formula  symmetry  system  theory  remark  result  experimental value
PdRuF7  P-1  -  r2SCAN+rVV10  -  theoretical electronic band gap 0.33 eV  -
BiRbSe₂  R3̄m  -  r2SCAN, of the electrons alone  -  optical refractive index 2.837; birefringence δ 0.863  -
LaKTe₂  R3̄m  -  GGA-PBEsol  without LO-TO splitting  maximum zone-center phonon frequency (no LO-TO splitting) 146 cm^-1  -
2H-NbLiS₂  -  -  rev-vdW-DF2  -  theoretical electronic band gap 0.69 eV  -
TaCo₂Te₂  Pnma  -  r2SCAN+rVV10  -  cell volume per atom 19.6 A^3/atom  -
CuAu-I Ga₀.₅Al₀.₅As  -  +1.6% uniaxial deformation along [001]  GGA-PBEsol  -  bulk elastic modulus 69 GPa  -
ZnPd₂Ni  P4/mmm  double counting: fixed, kelvin: 300  PBEsol+DMFT at 300 K with a fixed double counting, paramagnetic  -  PM-state E_gap (DMFT) 0.0 eV; largest long-lived local moment along one axis in paramagnetic DMFT 0.6 μB; highest DMFT-calculated instantaneous local moment along the quantization axis 1.06 μB  -
BiGaPd₂Zr₂  I4̄2d  -  r²SCAN  -  ΔHf -0.72 eV atom⁻¹  -
cadmium thiogallate (Ga₂CdS₄)  -  -  DD-r2SCANH with spin-orbit coupling  -  theoretical electronic band gap 3.97 eV  band gap = 3.4 eV (indirect, optical absorption)
3R-MoS₂  R3m  nanosheet, 3-layer  HSE06@PBE  doubtful  surface EA 3.89 eV  MoS2 (P63/mmc): surface electron affinity = 4 eV
Nb3Sb  Pm-3n  -3.6% uniaxial strain along [001]  GGA-PBE  -  strain energy per atom 21.60 meV atom⁻¹; uniaxial normal stress (compression negative) -10.63 GPa  -
B2 AlCo  -  -  EAM (force field)  -  cell volume per atom 13.1 A^3/atom  -
Hf₂P₃Se  P4/nmm  -  r2SCAN+rVV10  -  cell volume per atom 17.8 A^3/atom  -
Ta₂Sn₂O₇  Cc  -  r2SCAN with independent particles and HSE06's gap, at 589 nm  -  birefringence at 589 nm (if below the direct band gap) 0.051; n at 589 nm (for ħω < direct Eg) 2.55  -
InGa2AlAs4  P-4m2  -  PBE+D3  -  theoretical Eg (direct) 0.264 eV  -
CuTlTe  P2₁3  -  r²SCAN  -  ΔHf -0.17 eV atom⁻¹  -
theta-Al₂O₃  -  -3% biaxial strain parallel to (001), zero out-of-plane strain  r²SCAN  -  theoretical electronic band gap 6.01 eV  unstrained Al2O3 (θ, C2/m): band gap = 7.4 eV
TiYbN₂  R3̄m  -  PET-OMat  -  isochore slope dP/dT at 300 K computed with a machine-learned force field 5.52 MPa/K  -
CaB₄O₇  Pnma  -  r²SCAN  -  ΔHf -2.79 eV atom⁻¹  CaB4O7 (amorphous): formation enthalpy = -786.2 kcal/mol (298 K, glass)
Cu₂Pt  I4/mmm  -  PW91  doubtful: it includes the strain energy of another functional's geometry  ΔHf -0.10 eV atom⁻¹  -
Cs2CdClF3  Immm  -  LDA  doubtful: it includes the strain energy of another functional's geometry  ΔHf -2.35 eV atom⁻¹  -
GaIn₂PAs₂  I4̄m2  -  r2SCAN+D3(BJ)  -  effective mass of electrons 0.04 mₑ  -
B1 YSe  -  -  GGA-PBEsol  -  density ρ 6.05 g cm⁻³; DOS at EF 0.50 per eV per atom  -
AlOF  P3̄  -  HSE06+D3  -  total magnetic moment per atom 0.00 μ_B/atom  -
tetragonal Pt₂Si  -  biaxially strained by -1% in the (001) plane  GGA-PBEsol  -  perpendicular strain ε⊥ along the (001) normal 1.198 %  -
α-PbO2-type TiO₂  -  -1% uniaxial deformation along [001]  GFN1-xTB (tight binding)  -  cell volume per atom 9.1 A^3/atom  unstrained TiO2 (P42/mnm): volume = 10.41 Å³/atom (diffraction)
HgBaO₂  P6₃22  -  r²SCAN  -  total magnetic moment per atom 0.00 μ_B/atom  -
In₂YbCa₂H₂  I4/mmm  -  r²SCAN  -  total magnetic moment per atom 0.00 μ_B/atom  -
Al3As2Sb  I-4m2  -  GGA-PBEsol  -  bulk elastic modulus 65 GPa  -
Lu₂GeC  P6₃/mmc  -  r2SCAN+rVV10  -  solar absorptivity of a planar surface 47 %; plasmonic FOM (−Re ε/Im ε) at 633 nm 0.00; power reflection coefficient at 633 nm 52 %; T_vis (daylight, 10 nm thick film) 32 %; reflectance difference between polarizations at 633 nm 21 points  -
V2CrP3  P6322  double counting: fixed, kelvin: 600  PBEsol+DMFT at 600 K with a fixed double counting, paramagnetic  -  PM-state E_gap (DMFT) 0.0 eV; ratio of the DMFT effective mass to the band mass 1.2; γ per formula unit (DMFT) 9.7 mJ/(mol K²); largest long-lived local moment along one axis in paramagnetic DMFT 0.2 μB; highest DMFT-calculated instantaneous local moment along the quantization axis 1.89 μB  -
ordered W₀.₅Mo₀.₅F₃  P4/mmm  transition: Néel  r2SCAN+U fit to orders  -  Curie-Weiss temperature from energy mapping -404 K; spin-wave bandwidth from exchange constants fitted to magnetic orderings 80 meV; spin-wave speed c from a spin model fitted to the energies of magnetic orderings 25.1 km s⁻¹  -